## skutterudite CeFe₄P₁₂
AM05 results
isotropic modulus of rigidity: 145 GPa
tensile modulus (isotropic): 344 GPa
isotropic transverse contraction ratio: 0.187
C11: 395 GPa
C12: 78.1 GPa
C13: 78.1 GPa

## AuGaSeTe (space group Cc)
HISS results
calculated minimum direct band gap: 0.891 eV
orientationally averaged effective hole mass (harmonic average): 0.208 m0

## CsSbF$_6$ (space group R-3)
HSE06 results
calculated minimum direct band gap: 7.92 eV

## beta-Ca$_3$Al$_2$N$_4$, Al antisite on the Ca site, site 4e at 0 0.1 0.25, in the growth that favours it most
r2SCAN with HSE06 band edges results
formation energy (charge +1, Fermi level at VBM): 0.00 eV
formation energy (charge 0, Fermi level at VBM): 2.87 eV
formation energy (charge -1, Fermi level at VBM): 6.19 eV

## Mg$_4$Ni$_3$Cu (space group P4/mmm)
r2SCAN results
ħω_p: 5.92 eV
v$_F$,rms: 6.78 ×10⁵ m/s
interconnect figure of merit ρλ: 10.6 ×10⁻¹⁶ Ω m²
smallest intraband plasma frequency: 5.52 eV
maximum plasma frequency: 6.11 eV
ρ$_{0λ}$ along the best axis: 9.82 ×10⁻¹⁶ Ω m²

## InScCu$_2$ (space group Immm)
r2SCAN results
V/N: 16.1 Å³/atom
experiment: InScCu2 (Fm-3m): volume = 16.09 Å³/atom (diffraction)

## Pd$_3$Cu$_2$Au$_6$ (space group P-1)
r2SCAN results
formation energy from the elements: -0.09 eV per atom

## Ba$_4$AgP (space group P2/m)
PBEsol results
V/N: 47.8 Å³/atom

## NbRh$_4$Al$_5$ (space group P4/mmm)
HSE06 results
V/N: 13.8 Å³/atom

## ScHfRuGa (space group P4mm)
r2SCAN results
color coordinate L*: 78
color coordinate a*: 1
CIE b*: 1
C*$_{ab}$: 2

## russellite Bi$_2$WO$_6$
PBE results
formation energy from the elements: -1.70 eV per atom
experiment: formation enthalpy = -1441 kJ/mol (oxide-melt solution calorimetry)

## Zr$_2$CoPd (space group C2/m)
r2SCAN results
maximum spin moment within an atomic sphere: 0.89 μ_B

## Ti$_3$Ni$_4$Ge$_2$Si$_2$ (space group Immm)
r2SCAN results
V/N: 13.2 Å³/atom

## N3S3F3 (space group R-3)
r2SCAN+rVV10 results
average QTAIM atomic volume of N: 15.9 Å^3
average QTAIM atomic volume of S: 12.8 Å^3
average QTAIM atomic volume of F: 15.3 Å^3

## Fr$_3$Te$_2$Se$_2$ (space group P-1)
r2SCAN+rVV10 results
calculated bandgap energy: 0.00 eV

## Mn2PdO6 (space group P-31m)
r2SCAN+U+rVV10 results
magnitude of C$_Q$(O): 3.86 MHz
highest O NQR frequency: 1.05 MHz

## HfZrS2Se2 (space group P21/m), sheet, 2 layers
LDA results
remark: doubtful: the k-points may have missed a band edge, or a crossing of bands
CBM depth below vacuum: 5.51 eV

## BaPt$_2$SnAs (space group P2$_1$/m)
r2SCAN results
R(450 nm): 38 %
R(550 nm): 55 %
R(633 nm): 60 %
R(650 nm): 60 %

## Ba$_2$Mg$_6$Zn$_3$ (space group P-62m)
r2SCAN results
electronic density of states at the Fermi level N(E$_F$): 0.94 per eV per atom

## TbPd2Si2 (space group I4/mmm)
r2SCAN results
interband ε$_2$ at 0.5 eV: 35
interband ε$_2$ at 0.75 eV: 37
interband ε$_2$ at 1 eV: 30
interband ε$_2$ at 1.25 eV: 19
interband ε$_2$ at 1.5 eV: 13
interband ε$_2$ at 2 eV: 11

## Sn3Ge2Si7 (space group P3m1), -1% biaxial strain in the (11-20) plane
GFN1-xTB (tight binding) results
strain energy per atom: 1.666 meV/atom
average in-plane normal stress (+ tensile, − compressive): -1.132 GPa

## HgGa$_4$P$_4$Se (space group R3m), hole-type charge carriers
r2SCAN + SOC results
remark: The undoped crystal's own electrons and holes change the coefficient by 10 μV/K or more up to 10¹⁸ per cm³ at 900 K, and the second set's often at heavier doping and lower temperature too. Those values hang on the gap, and on giving electrons and holes the same relaxation time. r2SCAN usually makes a gap too narrow. HSE06 gives these bands a gap of 1.53 eV
(PF/τ)_max (300 K, abs(S) ≥ 100 μV/K): 2.5 ×10¹⁰ W/(m K² s)
(PF/τ)_max (600 K, abs(S) ≥ 100 μV/K): 9.5 ×10¹⁰ W/(m K² s)

## BaGa$_2$O$_4$ (space group Cc), at 600 K
r2SCAN results
third-order anharmonic force in classically sampled thermal configurations as a percent of the harmonic force: 24
percentage share of four-phonon interactions in the scattering of heat-conducting phonons: 20
percentage of κ$_{lat}$ carried by phonon coherences: 23

## spinel CuGa$_2$O$_4$
r2SCAN results
remark: without LO-TO splitting
maximum zone-center phonon frequency (no LO-TO splitting): 683 1/cm

## K2NiF4-type Ca$_2$GeO$_4$, small hole polaron
r2SCAN results
polaron stabilization energy: 0.52 eV
trap level above the valence band edge: 1.98 eV
energy cost of the lattice distortion: 1.46 eV
hopping activation energy E$_a$: 0.06 eV

## Cr$_5$Co$_3$P$_4$ (space group Pm)
r2SCAN results
crystallographic density D$_x$: 6.60 g/cc
energy relative to competing phases: -14 meV/atom
cohesive energy of the solid: 4.29 eV per atom
DOS(E$_F$): 0.39 per eV per atom

## AlAsO$_4$ (space group P3$_1$21), at 600 K
r2SCAN results
frequency below which phonons contribute 50% of κ$_L$: 54 1/cm
frequency below which phonons contribute 90% of κ$_L$: 231 1/cm

## BaAg2SnSe3S (space group P1)
r2SCAN and r2SCAN+rVV10 results
static dielectric constant ε$_0$: 12.5

## Cs$_2$TlPu$_3$O$_{12}$ (space group C2/m)
r2SCAN results
formation energy from the elements: -2.28 eV per atom

## SrB2O4 (space group Pbcn)
HSE06 results
calculated bandgap energy: 6.83 eV

## C$_6$I$_2$F$_4$ (space group P2$_1$/c)
r2SCAN+rVV10 results
density-of-states mass of conduction electrons: 1.2 m0
300 K effective density of conduction-band states N$_C$: 3.1e+19 cm⁻³
splitting between the lowest and second-lowest conduction bands: 0.05 eV
hole effective mass m$_h$*: 2.6 m0
m$_h$* (DOS): 2.7 m0
valence-band effective DOS at 300 K: 1.1e+20 cm⁻³

## Mg$_4$Hf$_{12}$N$_{16}$H (space group Cm), no spin
r2SCAN results
formation energy from the elements: -1.69 eV per atom